Computed values

Compound & Symmetry & System & experiment & Theory & Calculated band gap [eV] \\
\hline
monoclinic AsCeNaO$_{5}$ & C2/c, monoclinic & - & - & DFT-HSE06 & 4.0 \\
trigonal VWZn & P3m1, trigonal & +1% (11$\bar{2}$0) biaxial strain & - & BEEF-vdW & 0.0 \\
cubic Cs$_{2}$I$_{6}$Mo & Fm$\bar{3}$m, cubic & - & - & DFT-HSE06 & 0.5 \\
trigonal ordered NbMoS$_{0.5}$Se$_{3.5}$ & P3m1, trigonal & - & - & rVV10 & 0.0 \\
rhombohedral ordered Ga$_{0.5}$Al$_{0.5}$N & R$\bar{3}$m, rhombohedral & under uniaxial strain of +2.4% in the [11$\bar{2}$0] direction & - & HSE03 & 3.1 \\
tetragonal ordered Cs$_{0.6}$Na$_{0.4}$I$_{0.6}$Br$_{0.4}$ & I4/mmm, tetragonal & - & - & DFT-HSE06 & 4.7 \\
SrRuO3 & P63mc & - & SrRuO3 (Pnma): band gap = 0 eV (a metal, no gap) & DFT-HSE06 & 1.3 \\
orthorhombic C$_{2}$Si$_{3}$ & Imma, orthorhombic & - & - & DFT-r2SCAN & 0.0 \\